Experimentally, bulk Ga2PAs (alloy, F-43m) has a band gap of 2.0 eV (300 K).
Q: What does PBE0@PBE give for the CuPt-ordered Ga2PAs (11-20) surface (7.8 Å slab)?
A: The calculated band gap is 2.38 eV.

Task: estimate the HSEsol result for monoclinic Si6Ge5C (space group Cm, #8) ([001]–[010] shear strain: +3.6%).
Answer: calculated band gap 0.65 eV

Task: estimate the HSE result for HfSiC2 (space group P-4m2) (+2% biaxial strain in the (001) plane, other dimensions held).
Answer: calculated band gap 0.71 eV

Task: estimate the r²SCAN+rVV10 result for Ba3Al2Si2H4 (space group R-3m).
Answer: calculated band gap 0.60 eV

Q: What does HSE06@PBE give for monoclinic Zn2GeSiN4 (space group P21, #4) ((001) plane strained biaxially by -0.5%)?
A: The calculated band gap is 4.42 eV.

In the lab, unstrained SrO (rocksalt, Fm-3m) shows a band gap of 6.1 eV (powder, O K-edge XES and XAS).
Q: What does HSE06@PBE give for rock-salt SrO (space group Fm-3m, #225) ((111) plane strained biaxially by +0.5%)?
A: The calculated band gap is 5.01 eV.

Task: estimate the HSE result for monoclinic RbSn2F5 (space group P21/m, #11).
Answer: calculated band gap 4.17 eV

Task: estimate the GGA-PBEsol result for cristobalite-like BPO4 ((100) plane strained biaxially by +1%).
Answer: calculated band gap 7.23 eV

Task: estimate the r²SCAN0 result for SrSiF6 (space group I4/m).
Answer: calculated band gap 10.72 eV

Q: What does HSE give for rhombohedral Rb5Te2Br (space group R3m, #160)?
A: The calculated band gap is 2.50 eV.

Q: What does HSE06@PBE give for cubic Li3AgCl4 (space group Pm-3m, #221)?
A: The calculated band gap is 3.23 eV.

Q: What does HSE give for calcite-type AlBO3?
A: The calculated band gap is 7.95 eV.